PET-OMAD-S (machine-learned potential) gives palladosilicide (Pd2Si) ((11-20) in-plane biaxial strain of -2%) a volume per atom of 13.7 Å3/atom. Measurements on unstrained Pd2Si (P-62m) find a volume of 13.94 Å³/atom (diffraction).
MACE-MPA-0 (machine-learned potential) predicts that cubic Na3AuO [Pm-3m] has a volume per atom of 20.5 Å3/atom.
DFT-LDA gives CuAu-ordered CuInS2 [P-4m2] (+0.8% biaxial strain in the (001) plane) a volume per atom of 20.2 Å3/atom. As measured, unstrained CuInS2 (I-42d) has a volume of 21.04 Å³/atom (diffraction).
r2SCAN meta-GGA predicts that SnS2 [I-42d] has a volume per atom of 29.0 Å3/atom.
r2SCAN meta-GGA predicts that orthorhombic ordered Mg0.8Zn0.2O [Cmmm] has a volume per atom of 9.3 Å3/atom.
DFT (PBEsol) gives cubic SrCaAuP [F-43m] a volume per atom of 23.6 Å3/atom.
r2SCAN+U gives monoclinic FeAuO3 [C2/m] a volume per atom of 12.4 Å3/atom.
vdW-DF3-opt2 predicts that orthorhombic NbMo [Cmmm] has a volume per atom of 16.5 Å3/atom.
r2SCAN+rVV10 gives rhombohedral Ho4In3 [R-3] a volume per atom of 26.2 Å3/atom.
DFT (PBEsol) predicts that rhombohedral Ge5SSe2Te2 [R-3m] has a volume per atom of 22.6 Å3/atom.
r2SCAN+rVV10 gives rhombohedral In3O4 [R-3m] a volume per atom of 14.0 Å3/atom.
r2SCAN+rVV10 gives Ag22Cd17S8 [P-4m2] a volume per atom of 20.5 Å3/atom.